crystal & symmetry & system & functional & result & expt. \\
\hline
Mo2RhAl & Pmmm & - & PBEsol & lowest optical phonon at the zone centre (negative if imaginary) 97.27 cm⁻¹; mean linear thermal expansion coefficient at 300 K 7.127 10⁻⁶/K; mean Grüneisen parameter at 300 K 1.922; heat capacity at constant pressure at 300 K 93.80 J/(mol K); entropy at 298.15 K 113.76 J/(mol K) & - \\
Cr5B3 & I4/mcm & - & r2SCAN & energy above hull 39 meV/atom; cohesive energy 4.78 eV/atom; states at Fermi level 0.70 per eV per atom; unenhanced Sommerfeld coefficient 13.12 mJ/(mol K²); density 6.73 g/cm³ & - \\
AlB2-type CrB2 & - & -1% (0001) biaxial strain & PBEsol+DMFT & electronic heat capacity coefficient γ 13.758 mJ/(mol K²) & CrB2 (P6/mmm): Sommerfeld coefficient = 12.99 mJ/(mol K²) (at a low temperature, from the heat capacity, on a single crystal) \\
NbRuSi2 & Pnma & - & PBEsol, harmonic & ratio of the lowest phonon gap's upper edge to its lower (1 if there is no gap) by PBEsol 1.11; zero-point energy by PBEsol 46.8 meV per atom; vibrational entropy at 298 K by PBEsol 97.6 J/(mol K) & - \\
Ti2Co3Ni3 & Pmmm & - & r2SCAN & energy above hull 22 meV/atom; cohesive energy 5.00 eV/atom; states at Fermi level 0.32 per eV per atom; unenhanced Sommerfeld coefficient 6.00 mJ/(mol K²); density 8.13 g/cm³ & - \\
LaGeSi & I-4m2 & - & r2SCAN & energy above hull 27 meV/atom; cohesive energy 4.87 eV/atom; states at Fermi level 0.51 per eV per atom; unenhanced Sommerfeld coefficient 3.60 mJ/(mol K²); density 5.77 g/cm³ & - \\
Ag2V3S6Se (10-10) & P-62m & 9.4 Å slab & PBEsol+DMFT & electronic heat capacity coefficient γ 43.46 mJ/(mol K²) & - \\
VSe3 & P21/m & - & r²SCAN+rVV10 & isochoric heat capacity (50 K) 31.2 J/(mol K); isochoric heat capacity (100 K) 62.8 J/(mol K); isochoric heat capacity (200 K) 86.8 J/(mol K); isochoric heat capacity (298 K) 93.2 J/(mol K); isochoric heat capacity (600 K) 98.0 J/(mol K); isochoric heat capacity (1000 K) 99.2 J/(mol K) & - \\
Co3Pt3Cu & Cm & +2.25% shear strain between [001] and [010] & PBEsol+DMFT & electronic heat capacity coefficient γ 126.14 mJ/(mol K²) & - \\
V3Mn2Co & P4/mmm & - & PBEsol+DMFT & electronic heat capacity coefficient γ 37.248 mJ/(mol K²) & - \\
Nb5Cr & Cmmm & - & r2SCAN & energy above hull 90 meV/atom; cohesive energy 5.85 eV/atom; states at Fermi level 1.08 per eV per atom; unenhanced Sommerfeld coefficient 15.30 mJ/(mol K²); density 8.29 g/cm³ & - \\
NaNd2OsO6 & P21/c & - & r2SCAN & isochoric heat capacity (50 K) 37 J/(mol K); isochoric heat capacity (100 K) 89 J/(mol K); isochoric heat capacity (200 K) 162 J/(mol K); isochoric heat capacity (298 K) 199 J/(mol K); isochoric heat capacity (600 K) 234 J/(mol K); isochoric heat capacity (1000 K) 244 J/(mol K) & - \\
Y6IrAg5 & Cmmm & - & r2SCAN & energy above hull 1 meV/atom; cohesive energy 4.28 eV/atom; states at Fermi level 0.64 per eV per atom; unenhanced Sommerfeld coefficient 18.1 mJ/(mol K²); density 7.58 g/cm³; formation energy with spin-orbit coupling -0.434 eV/atom & - \\
NdAlO3 & R-3c & - & r2SCAN & vibrational entropy (50 K) 5.0 J/(mol K); vibrational entropy (100 K) 20.0 J/(mol K); vibrational entropy (200 K) 55.0 J/(mol K); vibrational entropy (298 K) 87.0 J/(mol K); vibrational entropy (600 K) 160.5 J/(mol K); vibrational entropy (1000 K) 221.0 J/(mol K) & standard entropy = 99.3 J/(mol K) (298.15 K, adiabatic calorimetry) \\
NiPtO4 & Cmmm & - & r²SCAN+U & isochoric heat capacity (50 K) 11.4 J/(mol K); isochoric heat capacity (100 K) 38.4 J/(mol K); isochoric heat capacity (200 K) 82.2 J/(mol K); isochoric heat capacity (298 K) 108.0 J/(mol K); isochoric heat capacity (600 K) 136.2 J/(mol K); isochoric heat capacity (1000 K) 144.6 J/(mol K) & - \\
kagome-staircase Ni3V2O8 & - & - & r²SCAN+U & vibrational entropy (50 K) 8 J/(mol K); vibrational entropy (100 K) 43 J/(mol K); vibrational entropy (200 K) 138 J/(mol K); vibrational entropy (298 K) 222 J/(mol K); vibrational entropy (600 K) 412 J/(mol K); vibrational entropy (1000 K) 568 J/(mol K) & - \\